monoclinic Mn4Si7 (C2/m, #12)
functional: the learned potential PET-OMATPES, at its own relaxed structure and not DFT's
volume after relaxation with a machine learning potential: 11.60 A^3/atom
ML-potential energy of formation for structures optimised with the same potential: -0.283 eV/atom
ML-potential decomposition energy (negative if stable, all structures relaxed with the same potential): -3 meV per atom
experiment: Mn4Si7 (P-4c2): volume = 12.12 Å³/atom (diffraction), formation enthalpy = -308.5 kJ/mol (298 K)

triclinic La2O6PdSi (P-1, #2)
functional: the learned potential PET-MAD, at its own relaxed structure and not DFT's
volume after relaxation with a machine learning potential: 15.82 A^3/atom
ML-potential energy of formation for structures optimised with the same potential: -2.886 eV/atom
ML-potential decomposition energy (negative if stable, all structures relaxed with the same potential): 121 meV per atom

SrMgIn2O5 (P63/mmc)
functional: the learned potential PET-MAD, at its own relaxed structure and not DFT's
volume after relaxation with a machine learning potential: 13.22 A^3/atom
ML-potential energy of formation for structures optimised with the same potential: -2.167 eV/atom
ML-potential decomposition energy (negative if stable, all structures relaxed with the same potential): 247 meV per atom

tetragonal Cu6P (P4/mmm, #123)
functional: the learned potential PET-MAD, at its own relaxed structure and not DFT's
volume after relaxation with a machine learning potential: 12.34 A^3/atom
ML-potential energy of formation for structures optimised with the same potential: 0.003 eV/atom
ML-potential decomposition energy (negative if stable, all structures relaxed with the same potential): 47 meV per atom

ScSn (I41/amd)
functional: the learned potential PET-MAD, at its own relaxed structure and not DFT's
volume after relaxation with a machine learning potential: 22.55 A^3/atom
ML-potential energy of formation for structures optimised with the same potential: -0.699 eV/atom
ML-potential decomposition energy (negative if stable, all structures relaxed with the same potential): -11 meV per atom

orthorhombic zirconia (Pnma, #62)
functional: the learned potential PET-MAD, at its own relaxed structure and not DFT's
volume after relaxation with a machine learning potential: 11.39 A^3/atom
ML-potential energy of formation for structures optimised with the same potential: -3.726 eV/atom
ML-potential decomposition energy (negative if stable, all structures relaxed with the same potential): 29 meV per atom
experiment: ZrO2 (P21/c): volume = 11.70 Å³/atom (diffraction); ZrO2 (baddeleyite, P21/c): formation enthalpy = -1100.6 kJ/mol